Calculated properties

## Ga3Sc in #194
r2SCAN results
electric field gradient Vzz at Sc: 0.24 ×10²¹ V/m²
(Vxx − Vyy)/Vzz at the Sc site: 0.00
magnitude of the Sc quadrupole coupling constant: 1.30 MHz
Sc NQR frequency ν_NQR (highest line): 0.279 MHz
electric field gradient Vzz at Ga: -0.63 ×10²¹ V/m²
(Vxx − Vyy)/Vzz at the Ga site: 0.47

## Sn3Sb8 in #166, Mössbauer signal from 121Sb nuclei
r²SCAN+rVV10 results
mean isomer shift δ with respect to InSb: -2.03 mm/s

## Cu2BS3 in #36
r2SCAN results
elastic constant C44: 30.2 GPa
elastic constant C55: 36.0 GPa
elastic constant C66: 29.8 GPa

## BaPb2BrF5 in P4/nmm
r2SCAN results
vibrational Helmholtz energy A_vib at 50 K: 30 meV atom⁻¹
vibrational Helmholtz energy A_vib at 100 K: 24 meV atom⁻¹
vibrational Helmholtz energy A_vib at 200 K: 2 meV atom⁻¹
vibrational Helmholtz energy A_vib at 298 K: -31 meV atom⁻¹
vibrational Helmholtz energy A_vib at 600 K: -175 meV atom⁻¹
vibrational Helmholtz energy A_vib at 1000 K: -426 meV atom⁻¹

## Cd4Ni3 in #166
mBEEF results
electronic DOS in a window of about ±0.2 eV centered on the Fermi energy: 0.502 states/eV per atom

## YAs3O9 in Cc
r2SCAN results
remark: signs depend on the cell's orientation
electro-optical coefficient r42: -1.68 pm/V
electro-optical coefficient r23: -1.66 pm/V
electro-optical coefficient r33: 0.99 pm/V
electro-optical coefficient r11: -0.93 pm/V
electro-optical coefficient r13: 0.77 pm/V
electro-optical coefficient r62: 0.58 pm/V

## SrGaAsO in P63mc, holes
r²SCAN+SOC results
peak relaxation-time-normalized power factor at room temperature: 6.8 ×10¹⁰ W/(m K² s)
peak relaxation-time-normalized power factor at 600 K: 23 ×10¹⁰ W/(m K² s)
peak relaxation-time-normalized power factor at 900 K: 41 ×10¹⁰ W/(m K² s)

## AuSn3P in P21/m
r²SCAN+rVV10 results
interband contribution to ε2 at 3 eV: 15
interband contribution to ε2 at 5 eV: 6.7

## Ba3Mn3N5 in P-1
HSE06 results
calculated energy band gap: 1.08 eV

## Al4La in #139
r2SCAN results
plasma frequency ωp: 5.05 eV
Fermi-surface rms average of vF: 6.39 ×10⁵ m/s
product of electrical resistivity ρ and carrier mean free path λ: 13.5 ×10⁻¹⁶ Ω m²
min. plasma freq.: 4.87 eV
ωp,max: 5.39 eV
resistivity × MFP along the best axis: 11.0 ×10⁻¹⁶ Ω m²

## Zr2Sc in #12
r2SCAN results
reflectance at 450 nm: 59 %
reflectance at 550 nm: 60 %
reflectance at 633 nm: 60 %
reflectance at 650 nm: 60 %

## ZnSrO2(11-20) slab in #166, 7.6 Å film
EV93 results
calculated energy band gap: 2.32 eV
lab value: ZnSrO2 (Pnma): band gap 3.95 eV (nanostructure, optical absorption edge)

## ordered MgTe0.5Se0.5 in #8
r²SCAN+rVV10 results
average on-site IFC (Mg): 89 N/m
average on-site IFC (Te): 100 N/m
average on-site IFC (Se): 104 N/m

## PtTiBa in #129
r2SCAN results
average Bader volume of Ba: 30.8 Å3
average Bader volume of Ti: 12.0 Å3
average Bader volume of Pt: 36.8 Å3

## Sc4AuPSe2 in P2/m
r2SCAN results
shortest Sc–P bond length: 2.65 Å
shortest Sc–Se bond length: 2.72 Å
shortest Sc–Au bond length: 2.73 Å

## In2Te2Se in Cc
r²SCAN+rVV10 and r²SCAN results
strongest IR peak position: 145 cm^-1
intensity of the strongest IR band: 128 km/mol
total IR intensity: 742 km/mol
highest polar LO phonon frequency: 236 cm^-1

## YLu15O24 in #5
r2SCAN results
electron Fröhlich coupling constant: 1.68
Eb (electron polaron): 121 meV
polaron-renormalized electron effective mass: 0.62 mₑ
Fröhlich coupling constant α for holes: 4.40
binding energy of the hole polaron: 329 meV
polaron-renormalised hole mass: 10 mₑ

## SnTeSe4 in #12
r²SCAN+SOC results
remark: The undoped crystal's own electrons and holes change the coefficient by 10 μV/K or more up to 10¹⁸ per cm³ at 300 K, up to 10¹⁹ at 600 K and up to 10²⁰ at 900 K, and the second set's often at heavier doping and lower temperature too. Those values, of which some even have their sign reversed, hang on the gap, and on giving electrons and holes the same relaxation time. r2SCAN usually makes a gap too narrow. HSE06 gives these bands a gap of 0.47 eV
thermoelectric power of the undoped crystal at room temperature with density-of-states scattering: -182 μV K⁻¹
thermoelectric power of the undoped crystal at 600 K with density-of-states scattering: -140 μV K⁻¹
thermoelectric power of the undoped crystal at 900 K with density-of-states scattering: -116 μV K⁻¹

## Pd8Co in #139
r2SCAN results
interband contribution to ε2 at 0.5 eV: 77
interband contribution to ε2 at 0.75 eV: 58
interband contribution to ε2 at 1 eV: 44
interband contribution to ε2 at 1.25 eV: 37
interband contribution to ε2 at 1.5 eV: 31
interband contribution to ε2 at 2 eV: 21

## spinel ZnGa2O4 in Fd-3m, +1.5% biaxial strain in the (001) plane
HSE06 results
remark: doubtful
direction-averaged hole mass mh (harmonic mean): 1.502 mₑ

## YN0.39O0.91/Ga2AsP interface
r²SCAN with hybrid band edges results
remark: a learned potential made the glass; this method failed its lab check
valence band discontinuity ΔEv (positive if higher in Ga2AsP): 0.884 eV

## Mg6NiCrO8 in P4/mmm
HSE06 results
calculated energy band gap: 0.00 eV

## Au2O7Se2 in #32
r²SCAN and r²SCAN+rVV10 results
remark: signs depend on the cell's orientation
ionic part of the EO coefficient r33: -1.03 pm/V
ionic part of the EO coefficient r42: -0.36 pm/V
ionic part of the EO coefficient r23: -0.35 pm/V
ionic part of the EO coefficient r51: 0.02 pm/V
ionic part of the EO coefficient r13: 0.23 pm/V

## ordered AlTe0.5Se0.5 in #160
rev-vdW-DF2 results
remark: doubtful
electron band mass: 0.42 mₑ